Computed values

Within r²SCAN, BeCuGaSe3 (space group Cm, monoclinic) is found to have an rms displacement of Be along one axis at 0 K of 7.0 pm, an rms displacement of Be along one axis at 300 K of 10.2 pm, an rms displacement of Cu along one axis at 0 K of 5.1 pm, an rms displacement of Cu along one axis at 300 K of 11.8 pm, an rms displacement of Ga along one axis at 0 K of 4.3 pm and an rms displacement of Ga along one axis at 300 K of 9.3 pm.
Mn2V (space group I4/mmm, tetragonal) was studied in PBEsol+DMFT at 600 K with a fixed double counting, where its percentage of magnetic-ion-derived states at the poorer edge of the DMFT gap Eg, reported as 0 if Eg is zero or set by a wide band equals 0.00 %.
Within r2SCAN+U, SrMg30NiO32 (space group P4/mmm) is found to have an avg. Bader charge (Sr) of 1.46 e, an avg. Bader charge (Mg) of 1.74 e, an avg. Bader charge (Ni) of 1.24 e and an avg. Bader charge (O) of -1.72 e.
In experiments on CdEr2S4 (Fd-3m), the volume is 24.42 Å³/atom (diffraction). spinel CdEr2S4 was studied in r2SCAN0, where its cell volume per atom equals 25 A^3/atom.
Sr2ZnCdO2Te2 (space group Cm) was studied in GGA-PBEsol, where its longitudinal sound velocity vl (polycrystalline) equals 3.679 km/s, its transverse acoustic velocity vT in polycrystalline form equals 1.923 km/s and its ΘD (elastic) equals 221.1 K.
Within r2SCAN+rVV10 shifted to the HSE06 gap, GaNaTe2 (space group I4/mcm, tetragonal) is found to have a static index of refraction (electronic only) of 2.89, a high-frequency dielectric constant of 8.36, a n(589 nm) of 3.45, a static electronic birefringence of 0.336, a birefringence (λ = 589 nm) of 0.360 and a lowest photon energy with direct absorption coefficient α_dir ≥ 1 μm⁻¹ of 2.17 eV.
Within r²SCAN, MgNi6In6 (space group Immm) is found to have a worst-axis ρ0λ of 26.5 ×10⁻¹⁶ Ω m² and a transport spin polarization Pt of 9 %.
Co3La4NiO12 (space group P-1, triclinic) was studied in r2SCAN+U, where its site-resolved magnetic moment (Ni) equals 1.57 Bohr magnetons.